Computed values

Formula  Symmetry  System  Method  Remark  Largest on-site spin moment [μB]  measured
CsCrSO$_6$  P312  ferromagnetic alignment  M11  -  1.179  -
Li$_2$MnGeSe$_4$  I-42m  ferromagnetic alignment  PBEsol+U  -  4.580  -
NaFeO3  R-3  -  DFT (r2SCAN)  -  2.406  -
UPtGa$_5$  P4/mmm  -  optB88-vdW  not the ground state; doubtful  0.883  ordered moment 0.24 μB (for U, neutron diffraction)
LiCrSe2  P-3m1  -  r²SCAN+rVV10  -  3.043  -
Li3CeSb2  P-3m1  +2.4% shear strain between [11-20] and [1-100]  hybrid DFT (HSE06)  -  0.988  -